Calculations on Cs₅GeO₃(NH)(NH₂) [P1] (gap: HSE06, wavelength: 589, thickness: 500) with r2SCAN with independent particles and HSE06's gap, where absorption reaches 1 per μm (remark: by direct transitions alone, 0.75 eV above the indirect gap) yield a photon energy at α = 1 × 10⁴ cm⁻¹ of 4.09 eV. With DFT-r2SCAN, we obtain for Cu₃AgCd₂Si₂S₄Te₄ [C2] a ΔHf of -0.37 eV atom⁻¹. Calculations on In3Al3NP5 [P3m1] (+1% uniaxial strain along [1-100]) with DFT (LDA) yield an E_strain of 0.617 meV per atom and an applied uniaxial stress (σ > 0 for tension) of 1.042 GPa. Calculations on Si vacancy in γ-Y2Si2O7 [P21/c] (in the growth that favours it most) with r2SCAN with HSE06 band edges yield a formation energy ΔEf with the Fermi level at the center of the bandgap of 4.96 eV. Calculations on a (100) film of BaRh2GeP (about 8 Å thick, with Ir for the outermost Rh) with DFT-HSE06 yield a WF of 3.98 eV. Calculations on Cs2HfI5Cl [I4mm] with r2SCAN+rVV10 yield a Vzz(Cs) of 1.67 ×10²¹ V/m², a ηQ(Cs) of 0.19, an unsigned quadrupole coupling constant (QCC) of Cs of 0.139 MHz, a frequency of the uppermost Cs NQR line of 0.030 MHz, a Vzz(Hf) of -11.9 ×10²¹ V/m² and a ηQ(Hf) of 0.00. Calculations on Sc2ZrRh5Ge2 [P4/mbm] with DFT-r2SCAN yield a Vzz(Sc) of -1.02 ×10²¹ V/m², a ηQ(Sc) of 0.83, an unsigned quadrupole coupling constant (QCC) of Sc of 5.43 MHz, a frequency of the uppermost Sc NQR line of 1.08 MHz, a Vzz(Zr) of -1.80 ×10²¹ V/m² and a ηQ(Zr) of 0.00. With DFT-HSE06, we obtain for NiSeO₃ [Pnma] (under biaxial strain of -3% in the (001) plane) (remark: not the ground state) a magnetization M of 0.40 μB per atom. With rSCAN, we obtain for Cu₂Al₄AsPSe₄ [C222] (remark: doubtful: it includes the strain energy of another functional's geometry) a ΔH_mix relative to CuAl₂AsSe₂ (I4̄m2) and CuAl₂PSe₂ (I4̄m2) of 0.445 meV per atom. With DFT (LDA), we obtain for CsCl-type RhAl (under biaxial strain of +1% in the (110) plane) an average DOS within approximately ±0.2 eV of the Fermi level of 0.326 states/eV per atom and an average electron speed at the Fermi level of 5.087 10⁵ m/s. With DFT-PBEsol, we obtain for GeSi₂ [Imma] ([010] axis strained uniaxially by +1%) an E_strain of 0.923 meV per atom and an applied uniaxial stress (σ > 0 for tension) of 1.459 GPa. With SCAN, we obtain for θ-MnN [I4/mmm] ((001)-plane biaxial strain: +2.4%, cell clamped out of plane) a calculated bandgap of 0.00 eV. With DFT-HSE06, we obtain for bromine at the oxygen position (3-fold site) in M-GdNbO₄ (1 of 16 replaced) (remark: doubtful: it includes the strain energy of another functional's geometry) a ΔE_sub of 5.34 eV. Calculations on PtBe₅ [F4̄3m] with DFT-r2SCAN yield a formation energy relative to the convex hull of 0.0 meV per atom, a cohesive energy Ec of 4.60 eV atom⁻¹, a mass density of 7.53 g cm⁻³ and a formation enthalpy with spin-orbit coupling of -0.483 eV atom⁻¹. With r2SCAN+rVV10, we obtain for Cs₂SrCuCl₆ [I4/mmm] a ΔHf of -2.06 eV atom⁻¹. When Pb2O3 (P21/c) is measured, the volume is 15.28 Å³/atom (diffraction). With MACE-MPA-0 (machine-learned potential), we obtain for Pb2O3 [P21/c] an atomic volume of 16.4 A^3/atom.